Computed values

Formula  Space group  System  Functional  Result  observed
NiPdSn  P21/m, #11  -  r2SCAN meta-GGA  K0 140 GPa  -
HgTl2Pb2  I4/mmm, #139  -  r2SCAN meta-GGA  C_abs/V of a small sphere in water (400–700 nm) 11 μm²/μm³; C_abs/V of a small sphere in water (700–1350 nm) 3.0 μm²/μm³  -
Rb2Mn3S4  Ibam, #72  -  r2SCAN+rVV10  highest phonon frequency ω_max 347 cm-1; highest zone-center longitudinal optical phonon frequency 347 cm-1; mean vibrational frequency 176 cm-1; Debye characteristic temperature from the first moment of the phonon spectrum 338 K; largest frequency gap in the phonon band structure 36 cm-1; vibrational zero-point energy 32.8 meV atom⁻¹  -
GaAl2N3  Immm, #71  +0.75% equibiaxial strain in (010)  vdW-DF3-opt1  calculated E_gap 2.51 eV  GaAl2N3 (alloy, P63mc): band gap = 4.87 eV (film, optical transmittance and reflectance)